{"formula": "PaPu6O12", "sg": "R-3", "xc": "HSE", "calculated direct band gap [eV]": 0.15}
{"formula": "α-BiB3O6", "sg": "No. 5", "expt.": "band gap 4.55 eV (single crystal)", "xc": "r²SCAN", "calculated direct band gap [eV]": 4.96, "calculated energy gap including spin-orbit interaction [eV]": 3.99}
{"formula": "Sn3O4", "sg": "P21/c", "expt.": "Sn3O4 (P21/c): band gap 2.46 eV (powder, nanostructure, UV-vis diffuse reflectance)", "xc": "GW (G₀W₀@r²SCAN)", "calculated direct band gap [eV]": 3.29, "QP renormalization factor Z_VBM": 0.78, "QP renormalization factor Z_CBM": 0.80, "calculated energy gap including spin-orbit interaction [eV]": 3.05, "calculated Eg^dir (with SOC) [eV]": 3.29}
{"formula": "CsAcGeO4", "sg": "No. 11", "xc": "r²SCAN", "calculated direct band gap [eV]": 4.35, "calculated energy gap including spin-orbit interaction [eV]": 4.35}
{"formula": "Ba4MnRuO8", "sg": "No. 65", "xc": "HSE", "calculated direct band gap [eV]": 1.97}
{"formula": "CaZrO3", "sg": "No. 127", "xc": "HSE", "calculated direct band gap [eV]": 4.88, "calculated energy gap including spin-orbit interaction [eV]": 4.83}
{"formula": "GeSi2As3", "sg": "C2/m", "xc": "HSE", "calculated direct band gap [eV]": 1.49, "calculated energy gap including spin-orbit interaction [eV]": 1.37}
{"formula": "Rb2Ac2NpS6", "sg": "No. 12", "xc": "HSE", "calculated direct band gap [eV]": 2.83}
{"formula": "C32H36Br2N4", "sg": "P-1", "xc": "HSE", "calculated direct band gap [eV]": 1.67, "calculated energy gap including spin-orbit interaction [eV]": 1.53}
{"formula": "C6H6N4O4", "sg": "No. 2", "xc": "HSE", "calculated direct band gap [eV]": 2.38, "calculated energy gap including spin-orbit interaction [eV]": 2.37}
{"formula": "Cs2AgIn3Te6", "sg": "C2/c", "xc": "HSE", "calculated direct band gap [eV]": 1.87}
{"formula": "YbSeO4", "sg": "Cmcm", "xc": "HSE", "calculated direct band gap [eV]": 0.77, "calculated energy gap including spin-orbit interaction [eV]": 0.27, "calculated Eg^dir (with SOC) [eV]": 0.27}
{"formula": "NpO2(IO3)2", "sg": "P21/c", "xc": "HSE", "calculated direct band gap [eV]": 3.45}
{"formula": "TlIn3Te5", "sg": "No. 155", "xc": "HSE", "calculated direct band gap [eV]": 1.52, "calculated energy gap including spin-orbit interaction [eV]": 1.33}
{"formula": "Zn4(P2S6)3", "sg": "C2/m", "xc": "r²SCAN+rVV10", "calculated direct band gap [eV]": 2.01}
{"formula": "Tl3TaS4", "sg": "No. 217", "expt.": "optical gap 2.6 eV (optical transmittance edge)", "xc": "optB88-vdW", "calculated direct band gap [eV]": 2.60}
{"formula": "Be(OH)2", "sg": "P212121", "xc": "HSE", "calculated direct band gap [eV]": 7.23}
{"formula": "PbTe", "sg": "No. 8", "expt.": "PbTe (rock-salt, Fm-3m): band gap 0.3 eV; PbTe (rocksalt, Fm-3m): smallest direct gap 0.32 eV (300 K)", "xc": "HSE", "calculated direct band gap [eV]": 1.25, "calculated energy gap including spin-orbit interaction [eV]": 0.57, "calculated Eg^dir (with SOC) [eV]": 0.71}
{"formula": "AgTaO3", "sg": "No. 161", "xc": "LDA", "calculated direct band gap [eV]": 1.77}
{"formula": "CdZn4Se5", "sg": "I-4m2", "expt.": "Cd0.2Zn0.8Se (alloy, zincblende, F-43m): band gap 2.37 eV (film, 300 K, spectroscopic ellipsometry)", "xc": "GW (G₀W₀@r²SCAN)", "calculated direct band gap [eV]": 2.38, "QP renormalization factor Z_VBM": 0.78, "QP renormalization factor Z_CBM": 0.81, "calculated energy gap including spin-orbit interaction [eV]": 2.27, "calculated Eg^dir (with SOC) [eV]": 2.27}
{"formula": "C15H17O4P", "sg": "No. 4", "xc": "HSE", "calculated direct band gap [eV]": 3.95, "calculated energy gap including spin-orbit interaction [eV]": 3.72}
{"formula": "ordered Rb0.5Na0.5PuBr4", "sg": "No. 10", "xc": "HSE", "calculated direct band gap [eV]": 3.46}
{"formula": "Li4CoMnO6", "sg": "No. 5", "xc": "HSE", "calculated direct band gap [eV]": 2.99}
{"formula": "CuAlTeSe", "sg": "No. 9", "xc": "r²SCAN+rVV10", "calculated direct band gap [eV]": 1.54}
{"formula": "KMoO2F3", "sg": "No. 74", "xc": "HSE", "calculated direct band gap [eV]": 5.16, "calculated energy gap including spin-orbit interaction [eV]": 5.14}
{"formula": "Nb(AsF6)F4", "sg": "No. 2", "xc": "HSE", "calculated direct band gap [eV]": 7.02, "calculated energy gap including spin-orbit interaction [eV]": 7.01}
{"formula": "Na7Ti13O26", "sg": "No. 2", "xc": "r²SCAN", "calculated direct band gap [eV]": 0.11}
{"formula": "Sr4AgF10", "sg": "No. 166", "xc": "HSE", "calculated direct band gap [eV]": 1.94}
{"formula": "AgP3S6", "sg": "No. 13", "xc": "HSE", "calculated direct band gap [eV]": 2.62, "calculated energy gap including spin-orbit interaction [eV]": 2.53}
{"formula": "FrAgUSe3", "sg": "No. 63", "xc": "HSE", "calculated direct band gap [eV]": 2.21}
{"formula": "In3O3N", "sg": "No. 46", "xc": "HSE", "calculated direct band gap [eV]": 0.59, "calculated energy gap including spin-orbit interaction [eV]": 0.60, "calculated Eg^dir (with SOC) [eV]": 0.60}
{"formula": "La3(TeO6)(BO3)", "sg": "No. 173", "xc": "HSE", "calculated direct band gap [eV]": 5.56, "calculated energy gap including spin-orbit interaction [eV]": 5.50, "calculated Eg^dir (with SOC) [eV]": 5.55}